Computed values

PET-MAD-S 1.6 (machine-learned potential) predicts that Pb5SnS5Se [P3m1] (+3.6% biaxial strain in the (0001) plane) has a lowest optical phonon at the zone centre (negative if imaginary) of -48.11 cm⁻¹.

r2SCAN + spin-orbit coupling gives spinel CdCr2S4 [Fd-3m] a spin magnetisation of 0.51 T. As measured, it has a net moment of 0.857 μB/atom (at 2 K, by SQUID magnetometry, on a single crystal).

DFT-r2SCAN predicts that carbon at the oxygen position next to iron at the gallium position (C_{O}–Fe_{Ga}) in monoclinic Ga2O3 has a transition level above valence band (+3/+1) of 1.21 eV, a transition level above valence band (+1/0) of 1.55 eV, a transition level above valence band (0/-1) of 2.71 eV and a transition level above valence band (-1/-2) of 3.47 eV.

PET-OMat-S (machine-learned potential) predicts that TiVWFe5Co4 [P1] has a volume of 11.5 Å³/atom.

DFT-r2SCAN gives the zirconium vanadium boride ZrVB4 [P6/mmm] a bulk modulus of 264 GPa.

DFT-r2SCAN gives NiPd6Zn5 [Cmmm] a density of 10.3 g/cm³.

r2SCAN+rVV10 with HSE06 band edges gives a R-3 Y6WO12(11-20)/C2/m Ga2O3(100) heterostructure a valence offset (film less substrate) of 1.58 eV and a conduction offset (film less substrate) of 1.83 eV.

DFT-r2SCAN gives the sodium calcium hydride Na5CaH7 [Cmcm] an electron mass (along b) of 0.36 m_e, an electron mass (along a) of 0.93 m_e and an electron mass (along c) of 4.5 m_e.